Computed values

OFR2 run on fcc Sr finished: elastic tensor component C33 = 15.9 GPa, elastic tensor component C44 = 9.7 GPa, elastic tensor component C66 = 9.7 GPa; vs experiment: C44 9.9 GPa (from measured phonon spectra)
r2SCAN+rVV10 and r2SCAN run on SrSiAs2 in I-42d (remark: signs depend on the cell's orientation) finished: piezoelectric strain constant d14 = 14.6 pC/N, piezoelectric strain constant d36 = 109 pC/N
r2SCAN+rVV10 run on BiZnSr2P in P21/m, No. 11, 300 K finished: median mean free path Λ of thermal energy carriers = 29 nm, v_median of heat-carrying phonons = 1.7 km/s, median lifetime of the phonons responsible for heat conduction = 15 ps
r2SCAN+rVV10 run on LaHBr2 in P63/mmc, No. 194, 300 K finished: median v_g of heat-carrying phonons along the κ_max direction = 1.9 km/s, median heat-carrier lifetime in the most thermally conductive direction = 16 ps
r2SCAN run on Al3PtSc4 in P4/mmm, No. 123 finished: absorption cross section per unit volume of a small sphere in water from 400 to 700 nm = 16 μm²/μm³, absorption cross section per unit volume of a small sphere in water from 700 to 1350 nm = 4.0 μm²/μm³
r2SCAN+rVV10 run on Fm-3m NiSi2(111) on I4/mmm Ca4As2O(001) finished: closest atomic contact across the interface = 2.60 Å, potential step due to the interface dipole = 1.79 eV
r2SCAN+rVV10 run on OsOF5 in Pnma, No. 62 finished: electron effective mass for density of states calculations = 7.6 m_e, effective density of states in the conduction band at 300 K = 5.3e+20 cm^-3, separation between the lowest conduction band and the next one of the same spin = 0.00 eV, energy distance to the bottom of the conduction band of opposite spin = 0.02 eV, effective mass of holes = 38 m_e, valence-band density-of-states effective mass = 22 m_e
PBEsol+SOC run on tetragonal Heusler SnRh2Fe, (100) surface plane, 4.1 Å thick layer finished: electronic density of states near the Fermi level (within about 0.2 eV) = 1.122 states/eV per atom, maximum local spin moment = 3.136 μ_B, maximum absolute m_orb over all atomic sites = 0.087 μ_B
r2SCAN run on MgCuNaF6 in P312, No. 149 finished: energy above the convex hull = 0.0 meV/atom, E_coh = 4.04 eV per atom, crystal density = 3.40 g/cc
r2SCAN run on LaGd3O4Cl4 in Amm2 finished: minimum gadolinium–oxygen bond distance d_min = 2.26 Å, minimum lanthanum–oxygen bond distance d_min = 2.36 Å, minimum lanthanum–chlorine bond distance d_min = 3.10 Å, minimum gadolinium–chlorine bond distance d_min = 3.11 Å
r2SCAN run on CuNi6Mo in P4/mmm, No. 123 finished: CIELAB lightness L* = 87, a* (CIELAB colour) = -1, CIE 1976 b* coordinate = 1, CIELAB chroma C* = 1
MS0 run on ZrMgNa2S4 in P2/m, No. 10 finished: calculated lowest direct band-gap energy E_dir = 1.573 eV
PET-MAD-S 1.6 (machine-learned potential) run on AlGa4N2As3 in R3m, No. 160 finished: elastic tensor component C44 = 47.79 GPa, Poisson's ratio from the Hill-averaged bulk and shear moduli = 0.279, Vickers hardness (empirical model) = 7.454 GPa, longitudinal wave velocity of the polycrystalline aggregate = 5.529 km/s, shear sound speed (polycrystalline) = 3.063 km/s, Debye temperature (elastic) = 390.3 K
r2SCAN+rVV10 with HSE06 band edges run on I4/mmm Hf3Te2(001) on Fm-3m NaCl(100) (remark: this method failed a lab check: a barrier's change between two metals on one substrate) finished: Schottky barrier to the conduction band = 3.19 eV, Schottky barrier to the valence band = 3.49 eV
r2SCAN+U run on NbCoBa2O6 in I4/mmm, No. 139 finished: Pugh's ductility index (B/G) = 1.68, longitudinal acoustic velocity = 6.36 km/s, transverse wave speed c_T = 3.66 km/s, mean acoustic wave velocity = 4.07 km/s, θ_D = 511 K, minimum lattice contribution to the thermal conductivity = 1.4 W m⁻¹ K⁻¹
r2SCAN run on Sn2Al2Sr in I4/mmm, No. 139 finished: Fermi-level density of states = 0.21 per eV per atom
r2SCAN+rVV10 run on MnGdCsSe3 in Cmcm, No. 63 finished: electron effective mass for density of states calculations = 3.8 m_e, effective density of states in the conduction band at 300 K = 1.8e+20 cm^-3, separation between the lowest conduction band and the next one of the same spin = 0.02 eV, effective mass of holes = 3.8 m_e, valence-band density-of-states effective mass = 6.6 m_e, valence band effective density of states N_v at 300 K = 4.2e+20 cm^-3
r2SCAN+rVV10 run on Bi3Sn3La2 in Pmmm, No. 47 finished: minimum tin–bismuth bond distance d_min = 3.38 Å, minimum lanthanum–tin bond distance d_min = 3.39 Å
r2SCAN run on pyrochlore Ca2Sb2O7, Cu interstitial (remark: may include the filling of a band) finished: interstitial copper binding energy = -2.53 eV
r2SCAN run on Pd3Rh2 in R-3m, No. 166 finished: minimum Rh–Rh interatomic distance = 2.62 Å, minimum rhodium–palladium bond distance d_min = 2.73 Å, minimum Pd–Pd interatomic distance = 2.74 Å
HISS+SOC run on Zn3Cd2Se3Te2 in R3m, No. 160 finished: calculated E_g = 0.94 eV
r2SCAN run on Ni5Y2B4 in C2/m, No. 12 finished: ΔE_f = -0.53 eV per atom
r2SCAN run on Pd3Ca2As in R-3m, No. 166 finished: unscreened Drude plasma frequency ħω_p = 4.78 eV, minimum principal-axis bare plasma energy ħω_p,min = 4.00 eV, lowest plasmon frequency = 10.53 eV, −ε′/ε″ (633 nm) = 0.47, solar absorptance at zero transmittance = 36 %, daylight transmittance of a 10 nm film = 37 %
r2SCAN run on YSiB in P-6m2, No. 187 finished: interband imaginary permittivity ε″ at 3 eV = 11, interband imaginary permittivity ε″ at 5 eV = 11